DFT results

[hybrid DFT (HSE06)] C16H24Br2O8 (space group P-1): calculated Eg^dir = 4.17 eV, calculated SOC-corrected band gap = 4.16 eV
[HSE06+D3] Cu2BeSiTe4 (space group Pmn2_1): calculated Eg^dir = 1.27 eV, calculated SOC-corrected band gap = 0.79 eV, mass per unit volume = 5.86 g/cc, ΔE vs. competing phases = 8 meV atom⁻¹
[DFT (r2SCAN)] Pb2MnAlS5 (space group Cmc2_1): calculated Eg^dir = 0.57 eV, calculated SOC-corrected band gap = 0.23 eV
[PBE0] CsTa3O6(SeO3)2 (space group P-3m1): calculated Eg^dir = 4.97 eV
[hybrid DFT (HSE06)] CsTeO2F (space group Cm): calculated Eg^dir = 3.21 eV, calculated SOC-corrected band gap = 3.21 eV
[hybrid DFT (HSE06)] BiInSe3 (space group Cmc2_1): calculated Eg^dir = 1.73 eV, calculated SOC-corrected band gap = 1.02 eV; vs measured: BiInSe3 (alloy, R-3m): band gap 0.85 eV (film, optical)
[hybrid DFT (HSE06)] Na2UPuSe4 (space group P2/m): calculated Eg^dir = 0.54 eV
[HSE06+D3] Mg5Te4Se (space group R-3m): calculated Eg^dir = 2.04 eV, mass per unit volume = 5.03 g/cc
[DFT (r2SCAN)] BiCuW2O8 (space group P-1): calculated Eg^dir = 1.44 eV, calculated SOC-corrected band gap = 0.94 eV; vs measured: smallest direct gap 1.97 eV (triclinic, powder, steady-state photoluminescence)
[r²SCAN+rVV10] C14H32B2CoO18 (space group P-1): calculated Eg^dir = 1.87 eV
[hybrid DFT (HSE06)] Cs2BO2(OH) (space group Pnma): calculated Eg^dir = 4.74 eV, calculated SOC-corrected band gap = 4.74 eV
[hybrid DFT (HSE06)] Bi2InRhO6 (space group P2_1/c): calculated Eg^dir = 2.23 eV, calculated SOC-corrected band gap = 2.13 eV, calculated smallest direct gap including spin–orbit coupling (SOC) = 2.13 eV